KSrPO4 (space group Pnma)
functional: DFT (r2SCAN)
cell volume per atom: 14.0 Å^3/atom
lab value: volume = 14.08 Å³/atom (293 K, diffraction)

CaF2(110)/Mg2Sn(110) stack
functional: r²SCAN+rVV10 with HSE06 band edges
valence band offset of the film with respect to the substrate: -7.85 eV
conduction band offset of the film with respect to the substrate: 1.60 eV

WTeO6 (space group P21/c, #14)
functional: DFT (r2SCAN)
effective mass of electrons: 0.58 mₑ

TaSb2 (space group I4/mcm, #140)
functional: DFT (r2SCAN)
450 nm reflectance: 50 %
550 nm reflectance: 52 %
633 nm reflectance: 51 %
650 nm reflectance: 51 %

PbCrF6 (space group R-3, #148)
functional: optB86b-vdW
theoretical bandgap: 0.00 eV

NbW3Mo6 (space group P21/m)
functional: DFT (r2SCAN)
g(E_F): 0.51 per eV per atom

scheelite-type ZrGeO4, (100)-plane biaxial strain: +1.6%, cell clamped out of plane
functional: hybrid DFT (HSE06)
theoretical bandgap: 5.61 eV

TiTa2Ir (space group P42/mmc)
functional: DFT (r2SCAN)
product of resistivity and electron mean free path along the least favourable axis: 16.1 ×10⁻¹⁶ Ω m²

B1 CsH
functional: LAK
formation enthalpy: -0.30 eV/atom
lab value: formation enthalpy = -54.21 kJ/mol, or -0.2809 eV/atom (fcc)

SrPdIO6 (space group C2)
functional: r²SCAN shifted to the HSE06 gap
n(0): 2.06
electronic contribution to the dielectric constant: 4.24
real part of the complex refractive index at 589 nm: 2.19
birefringence in the long-wavelength limit: 0.266
birefringence at 589 nm: 0.383
direct optical absorption onset E_onset at 1 μm⁻¹: 2.50 eV

HfRh (space group Pm-3m)
functional: BEEF-vdW, with its ensemble's spread
formation enthalpy: -0.84 eV/atom
lab value: formation enthalpy = -192 kJ/mol

Ca2Pt7CuP3 (space group I-4m2)
functional: DFT (r2SCAN)
remark: metallic, and in good metals electrons carry most of the heat
Pugh ratio (K/G): 3.08
longitudinal elastic wave velocity (v_l): 4.39 km/s
transverse sound velocity: 2.09 km/s
average sound velocity: 2.35 km/s
Debye temperature θ_D: 275 K
κ_ph,min: 0.73 W m⁻¹ K⁻¹

(11-20)-oriented ordered Hf0.5Zr0.5 surface (space group P-6m2, #187)
functional: DFT (r2SCAN)
surface formation energy: 1.88 J m-2

RePt2 (space group Cmcm, #63)
functional: DFT (r2SCAN)
remark: without LO-TO splitting
ω_max(Γ): 190 cm⁻¹

Na2PO3F (space group P212121)
functional: r²SCAN shifted to the HSE06 gap
n (E ∥ a, λ = 589 nm): 1.50
refractive index for 589 nm light polarised parallel to the b-axis: 1.47
refractive index n in the crystallographic c direction at λ = 589 nm: 1.49

BaLa2ZnO5 (space group I4/mcm), electrons
functional: HSE06+SOC
900 K Seebeck coefficient when doped to 1e+18 carriers per cubic centimeter: -620 uV/K
900 K Seebeck coefficient when doped to 1e+19 carriers per cubic centimeter: -422 uV/K
900 K Seebeck coefficient when doped to 1e+20 carriers per cubic centimeter: -230 uV/K
900 K Seebeck coefficient when doped to 1e+21 carriers per cubic centimeter: -73 uV/K

Sr2SnSe3 (space group Immm), electrons
functional: HSE06+SOC
300 K Seebeck coefficient when doped to 1e+18 carriers per cubic centimeter: -496 uV/K
300 K Seebeck coefficient when doped to 1e+19 carriers per cubic centimeter: -301 uV/K
300 K Seebeck coefficient when doped to 1e+20 carriers per cubic centimeter: -123 uV/K
300 K Seebeck coefficient when doped to 1e+21 carriers per cubic centimeter: -34 uV/K

BePH3 (space group C2)
functional: r²SCAN+SOC
SOC-induced valence-band spin splitting: 5 meV
conduction band spin-splitting energy: 0.00 meV

ZrSnO3 (space group R-3, #148)
functional: r²SCAN+rVV10 and r²SCAN
hole Fröhlich parameter α_h: 1.63
hole-polaron binding energy E_b: 118 meV
hole-polaron mass m_pol: 0.80 mₑ
mean polar LO phonon energy: 71 meV

Fd-3m ZnAl2O4(100) on Fm-3m MgS(100)
functional: r²SCAN+rVV10
minimum distance across the interface d_min: 1.91 Å

NdVO4 (space group I41/amd)
functional: DFT (r2SCAN)
ε(0): 10.6
lab value: static permittivity = 12 (polycrystal, 96% dense, microwave dielectric measurement)

(10-10)-oriented NaTl2CrCl6 surface (space group P-3m1, #164), 6.0 Å thick
functional: PBEsol+DMFT
largest screened d-shell local moment in the paramagnetic phase: 3.055 μB
highest instantaneous on-site magnetic moment of the d electrons: 3.213 μB

(10-11)-oriented BiCr3(BO3)4 surface (space group R32, #155), O-terminated, with O and B beneath, from the bulk band edges
functional: r²SCAN+U
surface electron affinity: 3.44 eV

InPSe3S (space group P1, #1)
functional: r²SCAN+rVV10 and r²SCAN
remark: signs depend on the cell's orientation
piezoelectric matrix element d21 (strain-charge form): -0.4 pC/N
piezoelectric matrix element d22 (strain-charge form): 1.1 pC/N
piezoelectric matrix element d23 (strain-charge form): -0.7 pC/N
piezoelectric matrix element d24 (strain-charge form): -2.8 pC/N
piezoelectric matrix element d25 (strain-charge form): 1.5 pC/N
piezoelectric matrix element d26 (strain-charge form): 0.8 pC/N

SiTeS (space group P21/c, #14)
functional: r²SCAN+rVV10
thermal-conductivity-weighted median phonon mean free path at 300 K from r2SCAN BTE calculations: 22.3 nm
four-phonon (4ph) share of scattering among the phonons responsible for heat transport at 300 K from the Peierls–Boltzmann equation in r2SCAN: 16.2 %

TaN(10-10) (P-62m) on Ag2SeO4(001)
functional: r²SCAN+rVV10 with HSE06 band edges
remark: this method failed a lab check: a barrier's change between two metals on one substrate
barrier height Φ_Bn: -0.0576 eV
barrier height Φ_Bp: 2.09 eV

LaNi4Ag (space group F-43m, #216)
functional: DFT (r2SCAN)
cell volume per atom: 14.8 Å^3/atom

MnNi9Ga2 (space group P4/mmm, #123)
functional: DFT (r2SCAN)
shear modulus G: 91.4 GPa
E-modulus: 237 GPa
Poisson's coefficient ν: 0.30
density: 9.00 g/cc
B: 195 GPa
universal anisotropy index (5G_V/G_R + K_V/K_R − 6): 1.2

Sr9B8O7N12 (space group Pm)
functional: r²SCAN+rVV10
compression modulus: 68 GPa

Cs3Rb2InBr6 (space group C2/m, #12)
functional: r²SCAN+rVV10
effective mass of electrons: 0.70 mₑ

SmNiSi (space group I41md, #109)
functional: DFT (PBEsol)
electronic density of states near the Fermi level (within about 0.2 eV): 3.683 states/eV per atom
DOS spin polarization near E_F: 82.10 %
largest on-site spin moment: 5.442 μB

In2Al4Te5Se (space group Cm, #8)
functional: PET-OMAD-S+D3(BJ) (machine-learned potential)
Hill shear modulus: 17.96 GPa
aggregate Young's modulus Y (VRH): 44.95 GPa
highest Gamma-point phonon wavenumber of the calculated cell: 424.6 cm⁻¹
ν_H: 0.252